Values from experiment

Q: What conventional cell volume has been measured for NaHoS2 (R-3m, hexagonal axes, 12 atoms per cell, powder, diffraction)?
A: 268 Å³.

Task: give the experimental result for Dy2Mo3H2Se2O17 (P21/m, 52 atoms per cell, 293 K, diffraction).
Answer: conventional cell volume 678 Å³

Q: What conventional cell volume has been measured for KB5H4O10 (P21/c, Z = 4, 293 K, diffraction)?
A: 807 Å³.

Q: What conventional cell volume has been measured for Cs2CuF6 (Fm-3m, Z = 4, diffraction)?
A: 699 Å³.

Q: What conventional cell volume has been measured for NaClO3 (P213, Z = 4, powder, 305 K, X-ray diffraction)?
A: 285 Å³.

Task: give the experimental result for H6C4N6O (Cc, 68 atoms per cell, 296 K, diffraction).
Answer: conventional cell volume 666 Å³

Task: give the experimental result for MnO2 (I4/m, 24 atoms per cell, diffraction).
Answer: conventional cell volume 274 Å³

Q: What conventional cell volume has been measured for Be3N2 (hexagonal high-temperature form, P63/mmc, 10 atoms per cell)?
A: 68 Å³.

Q: What conventional cell volume has been measured for BeH8N2F4 (Pnma, Z = 4, diffraction)?
A: 472 Å³.

Q: What conventional cell volume has been measured for NaNbO3 (Pmmn, 80 atoms per cell, diffraction)?
A: 972 Å³.

Q: What conventional cell volume has been measured for C5H5MnN3O6 (R-3c, hexagonal axes, 120 atoms per cell, 298 K, diffraction)?
A: 1400 Å³.

Q: What conventional cell volume has been measured for BaMnSnS4 (Fdd2, Z = 32, diffraction)?
A: 6040 Å³.

Task: give the experimental result for H10C5N2F2 (C2/c, 76 atoms per cell, 100 K, diffraction).
Answer: conventional cell volume 652 Å³

Task: give the experimental result for C2H9O7N5 (P-1, 46 atoms per cell, 173 K, diffraction).
Answer: conventional cell volume 394 Å³

Task: give the experimental result for CsVO3 (Pbcm, Z = 4, diffraction).
Answer: conventional cell volume 382 Å³

Q: What conventional cell volume has been measured for Zn2SiO4 (R-3, hexagonal axes, Z = 18, diffraction)?
A: 1580 Å³.

Task: give the experimental result for TiNiO3 (R-3, hexagonal axes, Z = 6, powder, X-ray diffraction).
Answer: conventional cell volume 302 Å³

Task: give the experimental result for BaClF (P4/nmm, 6 atoms per cell, diffraction).
Answer: conventional cell volume 141 Å³

Q: What conventional cell volume has been measured for K2Hg(CN)4 (cubic, Fd-3m, Z = 8)?
A: 2090 Å³.

Task: give the experimental result for LiHo3Ge2O8F2 (C2/c, Z = 4, diffraction).
Answer: conventional cell volume 780 Å³

Task: give the experimental result for NiTe2 (melonite, P-3m1, 3 atoms per cell).
Answer: conventional cell volume 67 Å³

Task: give the experimental result for Pu3Zn22 (I41/amd, 100 atoms per cell, X-ray diffraction).
Answer: conventional cell volume 1660 Å³

Task: give the experimental result for CdI2 (P3m1, Z = 8, diffraction).
Answer: conventional cell volume 851 Å³

Q: What conventional cell volume has been measured for USn3 (Pm-3m, Z = 1, diffraction)?
A: 98 Å³.

Q: What conventional cell volume has been measured for Ag2F (CdI2 type (C6), P-3m1, 3 atoms per cell)?
A: 44 Å³.

Task: give the experimental result for CeCoSi (tetragonal CeFeSi type, P4/nmm, 6 atoms per cell, powder X-ray diffraction).
Answer: conventional cell volume 115 Å³

Task: give the experimental result for Na2ZnGe2Se6 (I4/mcm, 44 atoms per cell, 293 K, diffraction).
Answer: conventional cell volume 1130 Å³

Task: give the experimental result for CuC2S2N2 (P-1, 7 atoms per cell, 300 K, diffraction).
Answer: conventional cell volume 121 Å³

Task: give the experimental result for K (Im-3m, 2 atoms per cell).
Answer: conventional cell volume 143 Å³

Task: give the experimental result for LaOF (R-3m, hexagonal axes, Z = 6, powder X-ray diffraction).
Answer: conventional cell volume 287 Å³

Task: give the experimental result for Ti5Re24 (χ, αMn type, I-43m, 58 atoms per cell).
Answer: conventional cell volume 887 Å³

Task: give the experimental result for NaK2AlH6 (cubic elpasolite, Fm-3m, Z = 4).
Answer: conventional cell volume 535 Å³